Simulation summary

HfCoNiSi2 (space group I-4m2), (100) surface, 3.7 Å film | GGA-PBE | N(E) within ~0.2 eV of E$_F$ 0.573 states/eV per atom
BaI$_2$·H$_2$O (space group Pnma) | r2SCAN+rVV10 | highest Γ-point phonon frequency without LO–TO splitting 3676 cm^-1 | dominant Raman peak position (120–400 cm⁻¹ window) 349 cm^-1 | Raman scattering efficiency of the strongest peak in the 120–400 cm⁻¹ range 15.8 10⁻⁹ per cm and steradian | total Raman efficiency S$_{tot}$ in the 120–400 cm⁻¹ window without LO lines 32.1 10⁻⁹ per cm and steradian | area of the most intense Raman band in the 120–400 cm⁻¹ range as a percentage of the full-spectrum area 4 %
Zn$_5$La (space group P6/mmm) | GGA-PBEsol | E$_f$ -0.31 eV per atom [experimental value: formation enthalpy -188 kJ/mol (at 298 K, by solution calorimetry in tin)]
LaH$_3$(110) surface (space group Fm$\bar{3}$m), t$_{film}$ = 7.8 Å | r2SCAN meta-GGA | calculated bandgap energy 1.49 eV [experimental value: bulk LaH3 (Fm-3m): optical gap 1.87 eV]
SrNaSb (space group Pnma) | r2SCAN+rVV10 | E$_f$ -1.02 eV per atom
Sr$_2$OI$_2$ (space group Ibam) | r2SCAN+rVV10 | max(⟨m$_e$*⟩, ⟨m$_h$*⟩) 1.40 m₀ | ratio of the larger to the smaller of the average electron and hole effective masses 2.78
zinc-blende ZnS (space group F$\bar{4}$3m), -0.75% [111] uniaxial strain | PBE+D3 | calculated minimum direct band gap 2.349 eV [experimental value: unstrained ZnS (sphalerite, F-43m): band gap 3.6 eV]
In$_2$BiSbTe$_6$ (space group R3m), +2% (001) biaxial strain, out-of-plane dimension fixed | PBE+D4 (remark: doubtful: the gap is so narrow that the bands may be crossed or inverted) | calculated minimum direct band gap 0.245 eV
GaBeAsTe (space group Pmn2$_1$) | HSE06 hybrid DFT | calculated smallest direct gap 2.32 eV
K2ThCl6 (space group P21/c) | r2SCAN+rVV10 | ρ 3.09 g/cc | E$_{coh}$ 4.26 eV per atom
NbAlCl$_8$ (space group Cmcm) | r2SCAN+D4 | ρ 2.43 g/cc | energy relative to the most stable decomposition products 15 meV atom⁻¹
antifluorite Mg$_2$Ge | GGA-PBE (remark: doubtful: the gap is so narrow that the bands may be crossed or inverted) | calculated minimum direct band gap 1.115 eV [experimental value: smallest direct gap 1.64 eV]
Al$_3$Ta (space group P4/mmm) | DFT-LDA | E$_f$ -0.11 eV per atom [experimental value: Al3Ta (I4/mmm): formation enthalpy -0.247 eV/atom (298 K, Knudsen effusion mass spectrometry)]
NiAs-type NiBi (space group P63/mmc) | r2SCAN+rVV10 | V/N 19.1 Å3/atom
PbMg$_{2}$N$_{2}$ (space group P$\bar{3}$m1), in the CaMg$_{2}$N$_{2}$ lattice | GGA-PBEsol | lowest optical phonon frequency at Γ (imaginary shown as negative) 94.70 cm^-1
fluorite CdF$_2$ (space group Fm$\bar{3}$m), lattice fixed to that of CaF$_2$ | LDA (VWN) | hole eff. mass (directional harmonic avg.) 2.671 m₀
GaAl$_2$N$_3$ (space group I4/mmm) | TPSS | calculated minimum direct band gap 3.501 eV [experimental value: GaAl2N3 (alloy, P63mc): band gap 4.87 eV (film, optical transmittance and reflectance)]
SnGe$_2$N$_4$ (space group Fd$\bar{3}$m) | r2SCAN meta-GGA | E$_f$ 0.03 eV per atom
TlKTe$_2$ (space group P6$_3$/mmc) | r2SCAN+rVV10 | total (electronic + ionic) dielectric constant 11.3
hexagonal YO$_3$H$_3$ | r2SCAN meta-GGA | E$_f$ -2.10 eV per atom [experimental value: formation enthalpy -339.5 kcal/mol, or -2.103 eV/atom (298 K)]
WTe2, sheet, two layers, parallel, Te over Te | HSE06@PBE | calculated minimum direct band gap 1.517 eV
V5Si3 (space group P63/mcm) | r2SCAN meta-GGA | ρ 5.32 g/cc | E$_{coh}$ 5.23 eV per atom [experimental value: density 5.27 g/cm³ (hexagonal, Mn5Si3 type, phase marked (C) in the table)]
AgCu$_3$Br$_4$ (space group Pm$\bar{3}$m) | PET-OMAD-S (machine-learned potential) | θ$_D$ from the mean sound velocity 150.2 K
TeO2 (space group P21/c) | r2SCAN meta-GGA | highest hole effective mass in any crystal direction 3.24 m₀ | minimum vertical separation between the two highest valence bands near the VBM 0.31 eV | minimum CB to CB+1 separation ΔE$_{min}$ around the CBM 0.68 eV
SrNi2AlO6 (space group C2/m) | r2SCAN meta-GGA | E$_f$ -2.06 eV per atom
Sn$_4$CaLi$_4$Te$_7$ (space group P$\bar{3}$m1) | r2SCAN+rVV10 with independent particles and HSE06's gap, at long wavelengths | long-wavelength birefringence in the independent-particle approximation 0.245 | long-wavelength refractive index (IPA) 3.78
Na3AlAs2 (space group Ibam) | HSE06 hybrid DFT | calculated bandgap energy 1.72 eV
TiZrC (space group R3m) | GGA-PBEsol | θ$_D$ from the mean sound velocity 505.8 K
CsBe$_2$BO$_3$F$_2$ (space group R32) | r2SCAN meta-GGA | ρ 3.36 g/cc | energy relative to the most stable decomposition products -27 meV atom⁻¹ | E$_{coh}$ 5.79 eV per atom
AlGaN$_2$ (space group R3m), +1% [1$\bar{1}$00] uniaxial strain | DFT-LDA | calculated bandgap energy 2.65 eV
InAgP$_2$Se$_6$ (space group R3) | r2SCAN, averaged at 300 K | direction-averaged hole mass 1.84 m₀
Sr2MgMoO6 (space group I4/m) | r2SCAN meta-GGA | ρ 5.29 g/cc | energy relative to the most stable decomposition products -45 meV atom⁻¹ | E$_{coh}$ 5.70 eV per atom